Computed values

Calculations on Cu2Tl2O3 (space group C2/m) with r2SCAN+rVV10 (remark: the magnetic order is undecided) yield a largest atomic moment of 0.30 μB, a magnetisation of 0.09 T, a size of the spin polarisation at Fermi level of 18 % and a lead of parallel spins over the best other order of 4 meV per magnetic atom. With DFT (r2SCAN), we obtain for MnKH3 (space group P63/mmc) a largest atomic moment of 2.96 μB, a magnetisation of 0.61 T, a size of the spin polarisation at Fermi level of 46 % and a lead of parallel spins over the best other order of 5 meV per magnetic atom. Calculations on BiMn2Na2As (space group P4mm) with r2SCAN+rVV10 yield a largest atomic moment of 4.04 μB, a magnetisation of 0.00 T and a lead of parallel spins over the best other order of -350 meV per magnetic atom. Calculations on USeS (space group P-62m) with DFT (r2SCAN) yield a largest atomic moment of 1.94 μB, a magnetisation of 0.00 T, a size of the spin polarisation at Fermi level of 0.0 % and a lead of parallel spins over the best other order of -36 meV per magnetic atom. Experimentally, USeS (Pnma) has a saturation moment per atom of 0.3633 μB (2 K, SQUID magnetometry). With r2SCAN+U, we obtain for SrMnF6 (space group Fm-3m) a largest atomic moment of 2.49 μB, a magnetisation of 0.00 T and a lead of parallel spins over the best other order of 0.0 meV per magnetic atom. Calculations on Pd2UGe2 (space group I4/mmm) with DFT (r2SCAN) yield a largest atomic moment of 2.56 μB, a magnetisation of 0.00 T, a size of the spin polarisation at Fermi level of 0.0 % and a lead of parallel spins over the best other order of -55 meV per magnetic atom. In experiments on it, the ordered moment is 1.97 μB (powder, for U, 4.2 K, neutron diffraction). Calculations on Cu3Au-type Pt3Cr with DFT-PBE yield a largest atomic moment of 2.74 μB, a magnetisation of 0.52 T, a size of the spin polarisation at Fermi level of 57 % and a lead of parallel spins over the best other order of 27 meV per magnetic atom. In experiments on Pt3Cr (Pm-3m), the ordered moment is 2.22 μB (for Cr, 300 K, ordered alloy) and the saturation moment per atom is 0.545 μB (Cu3Au type, 0 K, ordered state). With DFT (r2SCAN), we obtain for ZnMn3O6 (space group R3) (remark: the magnetic order is undecided) a largest atomic moment of 3.88 μB, a magnetisation of 0.12 T and a lead of parallel spins over the best other order of -45.8 meV per magnetic atom. Calculations on Mo7O(P2O7)6 (space group Cm) with DFT (r2SCAN) (remark: the magnetic order is undecided) yield a largest atomic moment of 1.51 μB, a magnetisation of 0.06 T, a size of the spin polarisation at Fermi level of 0.0 % and a lead of parallel spins over the best other order of -1 meV per magnetic atom. With r2SCAN+U, we obtain for Fe2PbF6 (space group C2/c) a largest atomic moment of 3.44 μB, a magnetisation of 0.72 T and a lead of parallel spins over the best other order of 1 meV per magnetic atom. With r2SCAN+rVV10, we obtain for ArFeF4 (space group P21/c) a largest atomic moment of 3.00 μB, a magnetisation of 0.00 T and a lead of parallel spins over the best other order of -33 meV per magnetic atom. Calculations on Ni3NaO6 (space group P-31m) with DFT (r2SCAN) (remark: the magnetic order is undecided) yield a largest atomic moment of 0.46 μB, a magnetisation of 0.10 T, a size of the spin polarisation at Fermi level of 100 % and a lead of parallel spins over the best other order of 0.0 meV per magnetic atom. Calculations on RaOs2O6 (space group P-1) with DFT (r2SCAN) yield a largest atomic moment of 0.95 μB and a magnetisation of 0.00 T. With r2SCAN+U+rVV10, we obtain for MoAlBr8 (space group Cmcm) (remark: the magnetic order is undecided) a largest atomic moment of 1.07 μB, a magnetisation of 0.00 T and a lead of parallel spins over the best other order of -1 meV per magnetic atom. Calculations on Ta6Mn3O11 (space group P-3m1) with r2SCAN+U yield a largest atomic moment of 4.23 μB, a magnetisation of 0.00 T and a lead of parallel spins over the best other order of -19 meV per magnetic atom. Calculations on Li9Mn2N8 (space group Pmm2) with DFT-PBE yield a largest atomic moment of 0.20 μB, a magnetisation of 0.05 T, a size of the spin polarisation at Fermi level of 79 % and a lead of parallel spins over the best other order of 6 meV per magnetic atom. With DFT (r2SCAN), we obtain for LiCeNi (space group Pnma) (remark: the magnetic order is undecided) a largest atomic moment of 0.79 μB, a magnetisation of 0.20 T, a size of the spin polarisation at Fermi level of 47 % and a lead of parallel spins over the best other order of 3.9 meV per magnetic atom. Calculations on Ni2MnLa (space group Fm-3m) with DFT (r2SCAN) yield a largest atomic moment of 4.24 μB, a magnetisation of 0.82 T, a size of the spin polarisation at Fermi level of 13 % and a lead of parallel spins over the best other order of 29 meV per magnetic atom. Calculations on NbSc2LiC2 (space group P63/mmc) with DFT (r2SCAN) yield a largest atomic moment of 0.11 μB, a magnetisation of 0.10 T, a size of the spin polarisation at Fermi level of 26 % and a lead of parallel spins over the best other order of 8 meV per magnetic atom. With DFT-PBEsol, we obtain for Fe2Cs13O5 (space group P321) a largest atomic moment of 3.10 μB, a magnetisation of 0.00 T, a size of the spin polarisation at Fermi level of 0.0 % and a lead of parallel spins over the best other order of -397 meV per magnetic atom. With DFT (r2SCAN), we obtain for Mn3CaC4 (space group P-43m) a largest atomic moment of 2.44 μB, a magnetisation of 0.81 T, a size of the spin polarisation at Fermi level of 93 % and a lead of parallel spins over the best other order of 97.3 meV per magnetic atom. Calculations on Co2Al2Cr7S16 (space group R3m) with DFT (r2SCAN) yield a largest atomic moment of 2.68 μB, a magnetisation of 0.00 T and a lead of parallel spins over the best other order of -17 meV per magnetic atom. With r2SCAN+U, we obtain for LiCoVF6 (space group P42nm) a largest atomic moment of 2.64 μB, a magnetisation of 0.00 T and a lead of parallel spins over the best other order of -12 meV per magnetic atom. Calculations on SnPa2H4 (space group I4/mcm) with DFT (r2SCAN) yield a largest atomic moment of 0.73 μB, a magnetisation of 0.33 T, a size of the spin polarisation at Fermi level of 84 % and a lead of parallel spins over the best other order of 34 meV per magnetic atom.